First-principles data

| Compound | Space group | Case | Method | Remark | Result | lab value |
|---|---|---|---|---|---|---|
| lanthanum diphosphide | #9 | - | r2SCAN | - | barrier height for polarisation switching, upper bound 235 meV atom⁻¹; polar double-well depth (upper bound) 235 meV atom⁻¹; energy difference ΔE (non-polar reference minus polar structure) 235 meV atom⁻¹ | - |
| CoGe2 | Cmce | - | r2SCAN | - | volume 14.1 Å³ per atom | - |
| Y6ScS8 | Fm-3m | - | r2SCAN | metallic, and in good metals electrons carry most of the heat | electronic part of the thermal conductivity at 300 K derived from the electrical resistivity via the W–F law 24 W/m·K; Pugh's ductility index (B/G) 1.62; longitudinal sound velocity 6.17 km/s; shear sound velocity 3.59 km/s; average sound velocity 3.98 km/s; Debye temperature (ΘD) 423 K; minimum lattice thermal conductivity κ_min 0.94 W/m·K | - |
| Ti2Ru3Sb2 | R3m | at 600 K | r2SCAN | - | a-axis lattice thermal conductivity 6.1 W/m·K; κph ∥ b 6.1 W/m·K; κL along c 4.6 W/m·K | - |
| TlHgMn2Cl8 | P-1 | - | r2SCAN+U+rVV10 | - | site-resolved magnetic moment (Mn) 4.09 μ_B | - |
| indium sulfide | #12 | - | r2SCAN | - | formation energy -0.74 eV/atom | In2S3 (I41/amd): formation enthalpy = -360 kJ/mol (298 K, thermochemical tables) |
| monolayer CdBr₂ stacked on monolayer WS₂ | - | - | r2SCAN+rVV10 with HSE06 band edges | this method failed a lab check: barrier for holes | Ev(bottom layer) - Ev(top layer) 2.05 eV | - |
| ScPdF₆ | #2 | - | HSE06 | - | largest absolute integrated magnetization in any Pd atomic sphere 0.64 μ_B | - |
| ordered ZrIrAl₁.₅Ga₀.₅ | #8 | biaxially strained by +2% in the (010) plane | r2SCAN | - | distance from Ga to its farthest first-shell neighbor 3.241 Å; strain along the (010) plane normal -2.026 % | - |
| Y2Ag2ZrTiS8 | C2/m | - | HSE06 | - | average nearest-neighbor distance around Zr (CN = 6) 2.569 Å; average nearest-neighbor distance around Ti (CN = 6) 2.463 Å | - |
| PtRh₃La₂ | #166 | - | r2SCAN | - | Vzz at the La nucleus 1.60 ×10²¹ V/m²; (Vxx − Vyy)/Vzz at the La site 0.00; absolute value of the nuclear quadrupole coupling constant of lanthanum 7.98 MHz; highest NQR transition frequency for La 1.71 MHz; Vzz at the Rh nucleus -9.78 ×10²¹ V/m²; (Vxx − Vyy)/Vzz at the Rh site 0.05 | - |
| InIrGe | #62 | - | HSE06 | - | calculated E_gap 0.00 eV | - |
| AlCu₄ | #198 | - | r2SCAN | - | mass density 7.66 g cm⁻³; energy above the lowest-energy combination of other phases 39 meV atom⁻¹; cohesive energy per atom 3.96 eV/atom; N(EF) 0.26 per eV per atom | - |
| Ag₂TlNaTe₂ | #164 | - | TM | - | calculated Eg^dir 0.443 eV | - |
| PtSrSe₆ | #2 | - | r2SCAN | - | min. optical phonon freq. at Γ (imag. as negative) 31.75 cm^-1 | - |
| AuAgSrBa | #38 | - | r2SCAN | - | first-neighbor distance r(Ag–Au) 2.95 Å; first-neighbor distance r(Sr–Ag) 3.31 Å; first-neighbor distance r(Ba–Ag) 3.42 Å | - |